At the r²SCAN level, Cs2Zn3Te4 in Ibam shows a bulk modulus of 21 GPa. According to r²SCAN, TaV in P63/mmc has a bulk modulus of 209 GPa. At the r²SCAN level, Hf5NiSb3 in P63/mcm shows a bulk modulus of 131 GPa. At the r2SCAN+rVV10 level, Bi2O2Sr5 in P4/mmm shows a bulk modulus of 48 GPa. According to r²SCAN, Ca4OP2 in I4/mmm has a bulk modulus of 67 GPa. According to r²SCAN, YbFe2Ge2 in I4/mmm has a bulk modulus of 93 GPa. When it is measured, the bulk modulus is 161 GPa (powder, 295 K, synchrotron XRD in a diamond anvil cell to 53 GPa). At the PET-OMAD-S (machine-learned potential) level, As6Mg4PV in Cm shows a bulk modulus of 51 GPa. At the r²SCAN level, AlGe2ScZn in P3m1 shows a bulk modulus of 83 GPa. According to r²SCAN, HgPb3SSe3 in Cm has a bulk modulus of 28 GPa. According to r²SCAN, HgCd4O5 in I4/m has a bulk modulus of 146 GPa. According to r2SCAN+U, BiCrO6Ta in Cmm2 has a bulk modulus of 192 GPa. According to PBE+D3, perovskite O3TiY has a bulk modulus of 192 GPa. Experimentally, it has a bulk modulus of 163 GPa (GdFeO3-type perovskite, isothermal, from high-pressure compression). According to r²SCAN, InPdTm in P-62m has a bulk modulus of 100 GPa. At the r2SCAN+rVV10 level, BaAl2Se2S2 in Cccm shows a bulk modulus of 36 GPa. According to r²SCAN, Fe8GaHf3 in R3m has a bulk modulus of 150 GPa. According to GAM, MgPdCuSi in F-43m has a bulk modulus of 144 GPa.